Calculated properties

C22H28N2O4 in P-1 by r²SCAN+rVV10 → mean electron effective mass 12.00 electron masses
Ni5Ir in Cmmm by r²SCAN → interband ε2 (0.5 eV) 122, interband ε2 (0.75 eV) 71, interband ε2 (1 eV) 49, interband ε2 (1.25 eV) 43, interband ε2 (1.5 eV) 36, interband ε2 (2 eV) 25
C16H10CoN12 in C2/m by r²SCAN+rVV10 → elastic constant (C11) 41.8 GPa, elastic constant (C12) 19.4 GPa, elastic constant (C13) 5.9 GPa, elastic constant (C22) 40.9 GPa, elastic constant (C23) -0.3 GPa, elastic constant (C33) 23.7 GPa
Cs3Rb3MgCl8 in R-3m by r²SCAN+rVV10 → energy above hull 60 meV/atom, cohesive energy 3.40 eV/atom, density 2.81 g/cm³
CrNi3Mo4B4 in Aem2 by r²SCAN → density of states within about 0.4 eV of the Fermi level 0.649 states/eV per atom, energy of mixing from CrMoB and NiMoB in the P4/nbm structure 11.27 meV/atom
BaMgZnO3 in Cmcm by r²SCAN shifted to the HSE06 gap → refractive index at long wavelengths 1.91, electronic permittivity 3.67, refractive index at 589 nm 1.95, birefringence at long wavelengths 0.011, birefringence at 589 nm 0.011, Abbe number 35
Fe4OF7 in P21 by r²SCAN+U → distance to the next valence band of its spin 0.12 eV
amorphous Zr44La22Al20Hf14 oxide by r²SCAN+rVV10 (remark: a learned potential made the glass; this method failed its lab check; its conductivities tend to be low) → Allen-Feldman thermal conductivity at 300 K 0.860 W/(m K), thermal diffusivity at 300 K 0.361 mm²/s
bcc Mo(110) deposited on CdSb-type ZnAs(010) by r²SCAN+rVV10 → shortest distance across 2.57 Å, interface dipole 0.14 eV
Zr2Ti4Co3N3 in C2/c by r²SCAN → states at the Fermi level 0.49 per eV per atom
Na3Sc2PuS6 in C2/m by r²SCAN → energy above hull 13 meV/atom, cohesive energy 4.67 eV/atom, density 3.85 g/cm³, formation energy with spin-orbit coupling -1.973 eV/atom
CaIrIn6 in P4/mmm by r²SCAN → mean Bader charge (Ca) 1.40 e, mean Bader charge (Ir) -1.33 e, mean Bader charge (In) -0.01 e
LaRhS3 in Pnma by r²SCAN+rVV10 → shear modulus 49 GPa, Young's modulus 127 GPa
Fr2AsOF5 in I4mm by r²SCAN → hole mass (in the ab plane) 2.5 m_e, hole mass (along c) 21 m_e
Y2RuO6 in Pbca by r²SCAN → density 5.46 g/cm³, energy above competing phases 25 meV/atom, cohesive energy 6.12 eV/atom
Cs3RbLi2P2 in Pm, +3% uniaxial strain along [100] by r²SCAN → lowest optical phonon at the zone centre (negative if imaginary) 36.98 cm⁻¹, mean electronic relative permittivity 5.450, long-wavelength refractive index (mean over directions) 2.335
Ba2Mg5Ag4 in Fmmm by r²SCAN → unscreened plasma energy of free electrons 3.74 eV, least unscreened plasma energy over polarisations 3.49 eV, lowest plasmon 8.45 eV, plasmonic quality −ε1/ε2 at 633 nm 1.0, sunlight absorbed by an opaque piece 28 %, daylight through a 10 nm film 37 %
epsilon-diindium trisulfide by WC → volume 22.5 Å³ per atom [observed: volume 21.83 Å³/atom (diffraction)]
Se (elemental selenium) in Cc by r²SCAN+rVV10 → energy above hull 138 meV/atom, cohesive energy 2.56 eV/atom, density 4.48 g/cm³ [observed: Se (P3121): cohesive energy 237 kJ/mol (0 K); Se (phase not stated): density 4.81 g/cm³ (printed as specific gravity)]
ZnIn2Se2S2 in P1, F on Se's site, site 1a at 0.13 0.64 0.73 by r²SCAN+rVV10 with HSE06 band edges (remark: further charges may be stable) → transition level above valence band (+1/-1) 1.53 eV, transition level below conduction band (+1/-1) 0.65 eV
Fr2CoS2 in Ibam by r²SCAN+rVV10 → field gradient Vzz (S) -3.95 ×10²¹ V/m², field gradient's asymmetry (S) 0.20, quadrupole coupling size (S) 6.63 MHz, highest NQR line (S) 3.33 MHz
Cs2AgTaS4 in Fddd by r²SCAN+rVV10 → formation energy -1.25 eV per atom
Hg2CdZnS4 in I-42m, Zn vacancy, in the growth that favours it most by r²SCAN with HSE06 band edges → formation energy with Fermi level at valence band top (charge -2) 3.28 eV
Ag4Zn7Al in Cm by r²SCAN → bulk modulus 96 GPa
BaPd3Cu2 in P6/mmm, (10-11) surface, ending in half a plane of Cu over Pd by r²SCAN → work function 4.12 eV
Ba2ScGaS5 in Cmc21 by r²SCAN+rVV10 and r²SCAN → electron Frohlich coupling 1.86, electron polaron binding 61 meV, electron polaron mass 0.88 m_e, hole Frohlich coupling 2.62, hole polaron binding 89 meV, hole polaron mass 2.7 m_e
Hg4CdTe5 in I-4m2 by r²SCAN+rVV10 → density 7.43 g/cm³, energy above competing phases 2 meV/atom, cohesive energy 1.91 eV/atom
monoclinic hafnium(IV) oxide, F_i-Al_Hf complex by HSE (remark: Al_Hf–F_i can rearrange into a lower defect; F_i can rearrange into a lower defect) → binding energy (positive if they attract) (Al_Hf(-1) + F_i(-1) → Al_Hf–F_i(-2)) 0.08 eV
ScGaN2 in P3m1, external pressure of 3 GPa by GGA-PBEsol → static dielectric constant 12.7
Hf5NbIn2 in I4/mmm by r²SCAN → interband ε2 (0.5 eV) 46, interband ε2 (0.75 eV) 29, interband ε2 (1 eV) 30, interband ε2 (1.25 eV) 29, interband ε2 (1.5 eV) 27, interband ε2 (2 eV) 24
SrCaSeS in R3m by r²SCAN → powder d 0.13 pm/V, largest d with pump and harmonic polarised alike 0.18 pm/V, Miller ratio 0.003 pm/V
LaCrSi in Pnma by r²SCAN+SOC → magnetic anisotropy constant 0.21 MJ/m³, magnetic anisotropy energy 0.088 meV per magnetic atom